{"formula": "tetragonal In3Sb2As", "sg": "I4/mmm", "xc": "HSE06", "computed VBM–CBM gap [eV]": 0.00}
{"formula": "monoclinic Zr2ScFe3Pt6", "sg": "C2/m", "xc": "PBEsol", "computed VBM–CBM gap [eV]": 0.00}
{"formula": "orthorhombic RbH2PO2", "sg": "Pnma", "xc": "r2SCAN+rVV10", "computed VBM–CBM gap [eV]": 5.75}
{"formula": "orthorhombic RbBr·H2O", "sg": "Pmma", "xc": "HSE06", "computed VBM–CBM gap [eV]": 5.58}
{"formula": "Na6ZnS4", "sg": "P63mc", "experiment": "band gap = 3.47 eV (diffuse reflectance)", "xc": "HSE06", "computed VBM–CBM gap [eV]": 3.24}
{"formula": "Zn5S4Se", "sg": "R3m", "xc": "HSE03", "computed VBM–CBM gap [eV]": 2.45}
{"formula": "ZnYSn2", "sg": "I4/mmm", "xc": "r2SCAN+D3(BJ)+SOC", "computed VBM–CBM gap [eV]": 0.00}
{"formula": "Ruddlesden-Popper Ba2ZrO4", "sg": "I4/mmm", "case": "+3% shear strain between [001] and [100]", "xc": "DD-RSH-CAM", "computed VBM–CBM gap [eV]": 5.84}
{"formula": "rhombohedral In3Au3AlAs7", "sg": "R3m", "xc": "r2SCAN", "computed VBM–CBM gap [eV]": 0.00}
{"formula": "monoclinic WO3", "sg": "P21/c", "experiment": "WO3 (phase not stated): band gap = 2.6 eV (direct)", "xc": "DD-r2SCANH with spin-orbit coupling", "computed VBM–CBM gap [eV]": 3.49}
{"formula": "hexagonal LiSmSn", "sg": "P63mc", "xc": "r2SCAN", "remark": "4f levels left out", "computed VBM–CBM gap [eV]": 0.00}
{"formula": "monoclinic Ga6AlN2As5", "sg": "Cm", "case": "uniaxial strain ∥ [010]: -2.4%", "xc": "PBEsol", "computed VBM–CBM gap [eV]": 0.00}
{"formula": "tetragonal ordered Hf0.25Zr0.75O2", "sg": "P422", "xc": "r2SCAN", "computed VBM–CBM gap [eV]": 4.33}
{"formula": "triclinic BaGa2SiS6", "sg": "P1", "case": "without spin polarization", "experiment": "BaGa2SiS6 (alloy, R3): band gap = 3.75 eV", "xc": "HSE06", "computed VBM–CBM gap [eV]": 3.86}
{"formula": "RbBiTe2", "sg": "R-3m", "xc": "r2SCAN+rVV10", "computed VBM–CBM gap [eV]": 1.38}
{"formula": "monoclinic C13H15BrO3", "sg": "P21", "xc": "HSE06", "computed VBM–CBM gap [eV]": 4.35}
{"formula": "hexagonal Sr3NbN3", "sg": "P63/m", "xc": "r2SCAN", "computed VBM–CBM gap [eV]": 1.09}
{"formula": "orthorhombic BaCaZnP2", "sg": "Cmc21", "xc": "r2SCAN", "computed VBM–CBM gap [eV]": 0.91}
{"formula": "monoclinic BiCrCl6", "sg": "C2", "case": "using the BiCrBr6 cell parameters", "xc": "DD-RSH-CAM", "computed VBM–CBM gap [eV]": 5.00}
{"formula": "tetragonal HfSeI", "sg": "P42/mmc", "xc": "r2SCAN", "computed VBM–CBM gap [eV]": 0.00}
{"formula": "Nb2V3Fe", "sg": "R-3m", "case": "+3% biaxial strain in the (0001) plane", "xc": "HSE06", "computed VBM–CBM gap [eV]": 0.00}
{"formula": "triclinic C6H4F4Br2N2", "sg": "P-1", "xc": "DD-r2SCANH", "computed VBM–CBM gap [eV]": 7.12}
{"formula": "rhombohedral ZnSnAs2", "sg": "R3m", "experiment": "ZnSnAs2 (chalcopyrite, I-42d): band gap = 0.73 eV (300 K)", "xc": "r2SCAN+rVV10", "computed VBM–CBM gap [eV]": 0.00}
{"formula": "tetragonal Mg3BN3", "sg": "P4/mmm", "xc": "GW (G0W0@r2SCAN)", "computed VBM–CBM gap [eV]": 1.87}